Computed values

| Crystal | Symmetry | Case | expt. | Functional | Result |
|---|---|---|---|---|---|
| H6IrPbRb | R3m, rhombohedral | - | - | r2SCAN | calculated band-gap energy 2.39 eV |
| MoRuGe | F-43m | - | - | vdW-DF-cx | net magnetic moment μ 0.00 μB/atom |
| C2CaO6Sr | P-1, triclinic | - | - | r2SCAN | net magnetic moment μ 0.00 μB/atom |
| Mn3CoRh2As3 | Amm2 | - | - | r2SCAN | largest site-resolved magnetic moment 3.91 μ_B; magnetisation μ0M 0.93 T; modulus of the electron spin polarization P(EF) 4 %; E(lowest non-FM order) − E(FM) 10 meV per magnetic atom |
| CdSe2Zn | P3m1, trigonal | start: r²SCAN | CdSe2Zn (alloy, F-43m): band gap = 2.1 eV (experimental value quoted from Adachi's 2009 compilation) | G₀W₀@r2SCAN | minimum direct band gap Eg (G0W0 on r2SCAN) 1.89 eV; lowest direct bandgap relative to the fundamental bandgap (one-shot GW from r2SCAN) 0.00 eV |
| KMnO2 | P2_1/m, monoclinic | - | - | r2SCAN+U | atomic volume 14.8 A^3/atom |
| Bi5K2Na13 | I4/mmm, tetragonal | - | - | r2SCAN+rVV10 | crystal density 4.19 g/cm³; decomposition energy ΔEd (compound minus competing phases) 7 meV atom⁻¹; atomization energy per atom 1.97 eV atom⁻¹ |
| GaGeHSr | P3m1, trigonal | +1.5% biaxial strain in the (0001) plane, other dimensions held | - | HSE06@PBE | calculated direct band gap 0.842 eV |